compound & symmetry & case & experimental value & functional & remark & calculated band gap [eV] \\
\hline
CsKCd3O4 & Cm & - & - & HSE06 & - & 1.9 \\
LiGaO2 & I-42d & - & LiGaO2 (orthorhombic, Pna21): band gap = 5.6 eV & r²SCAN & - & 4.0 \\
TlMoO2F3 & P21 & - & - & HSE06 & - & 3.9 \\
GaAlSb2 & P-4m2 & -1.2% biaxial strain in the (001) plane & - & HSE06@PBE & - & 1.0 \\
Ge4SSe7 & C2 & - & - & HSE06@PBE & - & 2.6 \\
ZrTiSi2 & Pmn21 & -1.2% biaxial strain in the (001) plane & - & LDA & - & 0.0 \\
AcBeSi & P63/mmc & - & - & r²SCAN & - & 0.0 \\
rock-salt TiC & Fm-3m & (110) surface, 12.3 Å film & - & LDA & - & 0.0 \\
Be4Te3S & P-43m & - & - & PBE0@PBE & - & 3.2 \\
MgZn2S3 & I-4m2 & - & - & r²SCAN & - & 3.1 \\
LuAl3(BO3)4 & R32 & - & - & HSE06 & - & 7.7 \\
Cs3KO2 & R-3m & - & - & HSE06 & - & 1.6 \\
CaZn2N2 & P-3m1 & - & band gap = 1.9 eV (crystalline CaZn2N2, powder, 300 K, optical absorption) & DD-RSH-CAM with spin-orbit coupling & - & 2.1 \\
RbMo2F6 & I-4m2 & - & - & r2SCAN+U & - & 3.2 \\
Sm2Bi4O9 & Ibam & - & - & r²SCAN & 4f levels left out & 2.0 \\
Ba2BrCl3 & Pn-3m & - & - & r2SCAN+rVV10 & - & 5.7 \\
Cs2CaH2F2 & I4/mmm & - & - & HSE06 & - & 5.3 \\
rhombohedral perovskite HgTiO3 & R-3c & - & - & r2SCANh & - & 2.6 \\
Pd2BeI & P4/nmm & - & - & HSE06 & - & 0.0 \\
B1 AgCl & - & - & band gap = 3.2 eV (rock-salt, 300 K, indirect) & PBE0@PBE & - & 3.1 \\
BaBOF3 & Cc & start: r²SCAN & - & GW (G0W0 from r2SCAN) & - & 11.1 \\
MoSSe & P-6m2 & -0.5% uniaxial strain along [11-20] & MoSSe (P3m1): optical gap = 1.68 eV (film, 1 layer, photoluminescence) & GW (G0W0 from PBE) & - & 1.1 \\
wurtzite InP & P63mc & - & InP (P63mc): band gap = 1.42 eV (nanostructure, 300 K, photoluminescence) & PBE+rVV10L & - & 0.7 \\
KAgO & I4/mmm & - & - & DD-r2SCANH with spin-orbit coupling & - & 3.9 \\
Cd2ZnS2Se & Imm2 & -1.6% biaxial strain in the (010) plane & - & GGA-PBE & - & 0.9 \\
villiaumite (NaF) & - & at 4.5 GPa & NaF (Fm-3m) at ambient pressure: band gap = 11.5 eV & B3LYP & - & 9.2 \\
PtRhSI5 & P-1 & - & - & HSE06 & - & 1.0 \\
Lu2YCu & P4/mmm & - & - & r²SCAN & - & 0.0 \\
MgCN2 & R-3m & +2.4% biaxial strain in the (0001) plane & - & GW (G0W0 from PBE) & - & 6.1 \\
CsGeBr2Cl & Cm & - & - & BLYP & - & 1.5 \\
Li2CN2 & P42/mnm & - & - & HSE06 & - & 6.3 \\
La2OSeF2 & R-3m & - & - & DD-r2SCANH with spin-orbit coupling & - & 4.3 \\